Computed values

r2SCAN predicts that NaSbO3 [R-3c] has a calculated density of 5.60 g/cm3, a decomposition energy ΔEd (compound minus competing phases) of 61 meV/atom and a cohesive energy per atom of 4.16 eV per atom. Experiment gives NaSbO3 (brizziite, R-3) a density of 4.95 g/cm³ (calculated from X-ray cell). PBE predicts that Sc2MnGa6 [Fm-3m] has a net magnetization of 0.24 μB per atom. r2SCAN gives KBe(CO3)F [P3] a ΔHf of -2.36 eV per atom. PBEsol gives hexagonal Na3Sb [P63/mmc] (+1% biaxial strain in the (0001) plane) a hole effective mass (harmonic mean over directions) of 0.176 mₑ, a ΔE vs. the undeformed cell of 0.438 meV/atom and a mean in-plane stress σ∥ (positive = tensile) of 0.562 GPa. Boltzmann equation in r2SCAN predicts that ScF3 [Pnma] (temperature: 300) has an average lattice thermal conductivity at 300 K (r2SCAN) of 4.01 W/m·K, a κ_lat along the lowest-conductivity axis (T = 300 K, BTE, r²SCAN) of 3.21 W/m·K, a highest-to-lowest directional ratio of lattice thermal conductivity κl at 300 K obtained by solving the BTE with r2SCAN force constants of 1.58, a mode-averaged phonon linewidth normalized by frequency at 300 K with the r2SCAN meta-GGA of 3.4 % and a coherence fraction κC/(κP + κC) at 300 K from r2SCAN BTE calculations of 19 %. In the lab, ScF3 (Pm-3m) shows a thermal conductivity of 9.6 W/(m K) (single crystal, 300 K, absolute steady-state axial heat flow). PBEsol gives Yb2AlGe2 [P4/mbm] a full-QHA αV/3 at 300 K (PBEsol) of 16.4 ppm/°C, a fraction of the positive thermal expansion canceled by negative-Grüneisen modes at 300 K (PBEsol) of 0.0 % and a 0 K bulk modulus × (average linear CTE at 300 K)² from PBEsol of 16.1 J/(m³ K²). PBEsol gives the ordered CuHg0.5Zn0.5 (110) surface [Pmmm] (6.4 Å thick film) a DOS within ~0.2 eV of EF of 0.270 states/eV per atom. r2SCAN+rVV10 gives TlVBr3 [P63/mmc] a ΔHf of -1.15 eV per atom. rev-vdW-DF2 gives Co2HfSi2 [I4/mmm] an average volume per atom of 13.2 Å3/atom. MS2 predicts that ordered Mg0.5Hg0.5S [P-4m2] has a theoretical band-gap energy of 1.48 eV. WC predicts that the neutral Va_O defect (next to 1 Mn) in Ruddlesden-Popper Sr2MnO4 (supercell size: 28 atoms) (remark: doubtful: the moment doesn't fit the electron count, so bands are partly filled on this k-mesh) has a net spin magnetisation per cell of 0.667 Bohr magnetons and a largest atomic spin magnetic moment of 3.350 Bohr magnetons. PET-OMat-S (machine-learned potential) predicts that InGaAlP3 [P3m1] has a frequency of the lowest Γ-point optical mode (negative values denote imaginary frequencies) of 57.18 1/cm. r2SCAN predicts that Rh has a DOS within ~0.2 eV of EF of 1.277 states/eV per atom and an average vF of 6.245 10⁵ m/s. r2SCAN predicts that La2MgAl3 [P63/mmc] has a calculated density of 4.49 g/cm3, a decomposition energy ΔEd (compound minus competing phases) of -2 meV/atom, a cohesive energy per atom of 3.84 eV per atom and an electronic DOS g(EF) of 0.47 per eV per atom. r2SCAN predicts that Hf2TiN3 [P-3m1] has a (ρλ)_c of 9.350 10⁻¹⁶ Ω m². r2SCAN predicts that Ba2Ag2W3O12 [P1] has a ΔHf of -2.25 eV per atom. r2SCAN+rVV10 gives orthorhombic ZnSb [Pbca] an electric field gradient Vzz at the Sb site of 20.44 10²¹ V/m², an antimony quadrupole asymmetry parameter of 0.55 and a highest ¹²¹Sb NQR frequency of 76.43 MHz. PBE gives cubic antiperovskite Sr3BiN a ΔHf of -0.87 eV per atom. PBE+D3(BJ) gives a sheet of Fe2SeTe [P4/nmm] (3 layers) an energy of cleavage of 0.59 J/m2. HSE06@PBE predicts that LiHF2 [I4/mcm] has a theoretical band-gap energy of 10.29 eV. r2SCAN predicts that SrAl2S4 [Fdd2] has a net magnetization of 0.00 μB per atom. r2SCAN+rVV10 predicts that Th2N3H [P3m1] has a theoretical direct gap Eg^dir of 1.87 eV. PBE gives CrSeBr [P3m1] a calculated density of 4.30 g/cm3 and a cohesive energy per atom of 3.37 eV per atom. PBEsol predicts that GaSb (biaxial ε∥ = +2%, (110) plane) has an average volume per atom of 29.4 Å3/atom. PBEsol gives CoGa3 [P4/mmm] (keeping the CoAl3 lattice) a DOS within ~0.2 eV of EF of 0.520 states/eV per atom and an average vF of 5.935 10⁵ m/s. the Bethe-Salpeter equation (on r2SCAN's bands) predicts that NaCdF3 [R3c] (gap: HSE06) has a lowest singlet exciton binding energy from the Bethe–Salpeter equation of 1.322 eV, an E(first bright exciton) − E(S1) of 850 meV and an exciton singlet–triplet splitting of 156.0 meV. PBEsol predicts that AgTeS [P213] has a calculated density of 6.49 g/cm3 and an electronic DOS g(EF) of 0.58 per eV per atom. HSE06 predicts that 3R beta-CuSCN [R3m] has a theoretical band-gap energy of 3.35 eV. Experiment gives it a band gap of 3.6 eV (beta, hexagonal (rhombohedral), powder, UV-visible absorption). PBE+D3(BJ) predicts that a sheet of Hf3TiSe8 [C2/m] (1 layer) has an energy of cleavage of 0.45 J/m2. PBEsol predicts that D022 NbAl3 [I4/mmm] (+2% uniaxial strain along [110], other dimensions held) (remark: doubtful) has an intrinsic resistivity at 300 K of 24.2 μΩ-cm. r2SCAN gives D019 Sc3In a net magnetization of 0.47 μB per atom. In the lab, it shows a saturation moment per atom of 0.03 μB. rev-vdW-DF2 predicts that a sheet of FeSe [P4/nmm] (4 layers) (remark: doubtful) has an energy of cleavage of 0.39 J/m2.